Calculated properties

Within r2SCAN+rVV10, the potassium sodium silver bromide KNa2AgBr4 [#123] is found to have a density ρ of 3.89 g/cc, a decomposition energy (negative if stable) of 56 meV/atom and an E_coh of 2.98 eV atom⁻¹.

Within DFT-PBE, gold(I) sulfide (Au2S) [#224] (under 1 GPa) is found to have a directional harmonic mean hole mass ⟨1/m_h*⟩⁻¹ of 0.505 m₀.

Within r2SCAN+rVV10, KCrF3 [I4/mcm] is found to have a maximum local magnetic moment of 3.08 μB, a magnetization of 0.00 T and a min(E_non-FM) − E_FM of -5 meV per magnetic atom. Experiment gives KCrF3 (monoclinic perovskite (I112/m), C2/m) an ordered moment of 3.34 μB (for Cr, 10 K, neutron powder diffraction).

Ba2AsBr [#166] was studied in the RPA on the volume (on PBEsol's orbitals), where its RPA atomic volume equals 38.04 Å³ per atom.

Within r2SCAN, from the optical spectrum, the Ca-Cu-Zn compound Ca2CuZn [#38] is found to have a free-carrier plasma energy of 4.87 eV.

Within DFT-HSE06, sodium tetrachloropalladate (Na2PdCl4) [#14] is found to have a computed bandgap energy of 2.87 eV.

rhombohedral LaGaO3 [R-3c] was studied in DFT-r2SCAN, where its computed bandgap energy equals 4.39 eV. As measured, LaGaO3 (orthorhombic perovskite, Pnma) has a band gap of 4.4 eV.

Within DFT-HSE06, tin tungstate (SnWO4) [#9] is found to have a computed lowest direct bandgap of 1.74 eV. Experimentally, SnWO4 (β, P213) has an optical gap of 2.91 eV (powder, microcubes).

the Nb-W-Mo-Ni compound NbWMoNi [#216] was studied in DFT-r2SCAN, where its minimum optical phonon frequency ω_min at the Γ point (imaginary modes negative) equals 129.7 cm⁻¹.

defect chalcopyrite cadmium thiogallate was studied in DFT-PBEsol, where its elastic-constant Debye temperature T_D equals 279.2 K. Experimentally, CdGa2S4 (phase not stated) has a Debye temperature of 373 K (80 K, calorimetric, effective value from heat capacity at the stated temperature).

Within r2SCAN+rVV10, the manganese chromium hafnium nitride Mn2CrHf2N5 [#166] is found to have an atomic volume of 11.5 Å³ per atom.

Within r2SCAN, for the best-conducting or the mean polarisation, the scandium nickel silicide ScNi2Si2 [#139] (remark: above a zero of ε1 at 2.16 eV that is too damped to count) is found to have a lowest plasmon excitation energy (polarization-averaged or polarized along the best-conducting direction) of 18.27 eV.

Within r2SCAN+D4, bismuth(III) sulfide (Bi2S3) [#166] is found to have a heat of formation of -0.42 eV atom⁻¹. Measurements on Bi2S3 (D5_8 type, Pnma) find a formation enthalpy of -149 kJ/mol (298 K).

Within r2SCAN+U, FeSb2O4 [P42/mbc] is found to have a maximum local magnetic moment of 3.47 μB, a magnetization of 0.00 T and a min(E_non-FM) − E_FM of -15 meV per magnetic atom. Experiment gives FeSb2O4 (P42/mbc) an ordered moment of 3.8 μB (for Fe, 4.2 K).

Within MACE-MPA-0 (machine-learned potential), NbTa2VC4 [P4/mmm] is found to have a Hill shear modulus of 203.1 GPa, an isotropic Young's modulus in the Voigt–Reuss–Hill (VRH) scheme of 508.9 GPa, an elastic constant C11 of 715.4 GPa, an elastic constant C12 of 160.9 GPa, an elastic constant C13 of 157.4 GPa and an elastic constant C33 of 706.2 GPa.

the sodium copper sulfide NaCuS [#194] was studied in DFT-r2SCAN, where its atomic volume equals 17.7 Å³ per atom.